Calculated properties

Task: estimate the PBEsol result for AsIn<sub>3</sub>N<sub>2</sub> (#156).
Answer: density of states within about 0.2 eV of the Fermi level 0.160 states/eV per atom, Drude plasma energy (mean over directions) 2.312 eV, Drude plasma energy (in the basal plane) 2.611 eV, Drude plasma energy (along c) 1.547 eV, resistivity times mean free path, ρλ (mean over directions) 49.11 10⁻¹⁶ Ω m² and resistivity times mean free path, ρλ (in the basal plane) 39.69 10⁻¹⁶ Ω m²

Q: What does r2SCAN give for a neutral Ge vacancy (V<sub>Ge</sub>) in Ca<sub>2</sub>GePd<sub>3</sub> (#166) (cell size N<sub>atoms</sub> = 24)?
A: The density of states within about 0.4 eV of the Fermi level is 0.361 states/eV per atom.

Q: What does r2SCAN+U give for Ba<sub>2</sub>CrO<sub>6</sub>Y (#225)?
A: The calculated least direct gap is 0.67 eV.

Q: What does r2SCAN give for Rb3ZrF7 (P4/mbm)?
A: The net moment is 0.00 μB/atom.

Task: estimate the r2SCAN result for BLa<sub>3</sub>O<sub>6</sub> (#36).
Answer: energy of formation -3.42 eV/atom

Q: What does PET-OMAD-S (machine-learned potential) give for anatase (titania) (under 2.5 GPa pressure)?
A: The elastic constant C44 is 39.29 GPa, the Poisson's ratio (Hill average) is 0.372, the longitudinal speed of sound in a polycrystal is 8.308 km/s, the transverse speed of sound in a polycrystal is 3.753 km/s and the elastic Debye temperature is 564.1 K.
When TiO2 (phase not stated) at ambient pressure is measured, the Debye temperature is 760 K (limit as T approaches 0 K). When TiO2 (rutile, P42/mnm) at ambient pressure is measured, the Poisson's ratio is 0.281 (single crystal, 298 K, Hill average from single-crystal constants, Brillouin scattering), the longitudinal speed of sound is 9.2 km/s (polycrystal) and the transverse speed of sound is 5.04 km/s.

Q: What does r2SCAN+rVV10 give for BaBiSb (#11)?
A: The energy of formation is -0.86 eV/atom.

Task: estimate the r2SCAN result for NbO<sub>10</sub>P<sub>3</sub> (#2).
Answer: static permittivity 6.0

Q: What does r2SCAN give for aluminium tetraoxycarbide (Al<sub>4</sub>CO<sub>4</sub>) (#36)?
A: The density is 2.74 g/cm³, the energy above competing phases is -2 meV/atom and the cohesive energy is 6.22 eV/atom.

Task: estimate the PBE result for Cd<sub>2</sub>ClP<sub>3</sub> (#15).
Answer: static permittivity 15.0

Q: What does HSE06 give for CoCr<sub>2</sub>Se<sub>4</sub> (#12)?
A: The calculated least direct gap is 1.40 eV.

Q: What does r2SCAN+D4 give for 3R-niobium(IV) selenide?
A: The density is 6.09 g/cm³, the energy above competing phases is -57 meV/atom and the states at Fermi level is 0.35 per eV per atom.
Experimentally, NbSe2 (P63/mmc) has a density of 6.28 g/cm³.

Task: estimate the r2SCAN result for HfLu<sub>2</sub>N<sub>4</sub>Y (#123).
Answer: shear modulus 156.7 GPa and Young's modulus 374 GPa

Q: What does r2SCAN give for Au<sub>3</sub>Bi<sub>2</sub>Rb<sub>3</sub> (#166)?
A: The volume is 34.5 Å³/atom.

Q: What does PET-OMAD-S+D3(BJ) (machine-learned potential) give for a two-dimensional (2D) nanosheet of BiI<sub>2</sub>SbSe<sub>2</sub> (#26) (2L)?
A: The cleavage energy is 0.92 J/m2.

Q: What does r2SCAN give for fluorite-type lanthanum dihydride (#225) (biaxially strained by -1.5% in the (001) plane)?
A: The resistivity from phonons at 300 K (in the basal plane) is 20.35 μΩ cm, the resistivity from phonons at 300 K (along c) is 22.39 μΩ cm, the electron-phonon coupling constant λ is 0.257 and the electrons' mean free path at 300 K is 8.289 nm.
As measured, unstrained LaH2 (Fm-3m) has a resistivity of 30 μΩ cm (295 K).

Q: What does r2SCAN give for CdSO4 (#88)?
A: The net moment is 0.00 μB/atom.

Q: What does PBEsol give for FH<sub>3</sub>K<sub>4</sub> (#221)?
A: The mean electron mass is 0.50 m_e.

Q: What does VASP (PBEsol with hybrid band edges) give for CdTe–MgTe mixed crystal with 20% MgTe and Na impurities at a density of 10^17 cm⁻³ (growth conditions: 600 °C, anion share 0.9)?
A: The log10 of the holes per cm³ is 15.60, the acceptor level is 0.0836 eV, the log10 of the solubility per cm³ is 19.53 and the supersaturation is -0.365 eV.

Task: estimate the PBEsol result for La<sub>2</sub>RuSc (#62).
Answer: volume 26.1 Å³/atom

Task: estimate the optB88-vdW result for In3PAs2 (I-4m2).
Answer: lowest optical phonon at the zone centre (negative if imaginary) 41.67 cm⁻¹

Q: What does PBEsol give for LaIr2Si2 (I4/mmm)?
A: The resistivity times mean free path, ρλ (along c) is 11.12 10⁻¹⁶ Ω m².

Task: estimate the PBE result for D022 Ga<sub>3</sub>Nb(100) (3.8 Å thick layer).
Answer: surface energy 1.55 J/m2

Q: What does r2SCAN give for LiRhZn2 (Fm-3m)?
A: The density is 7.55 g/cm³, the cohesive energy is 2.92 eV/atom and the states at Fermi level is 0.29 per eV per atom.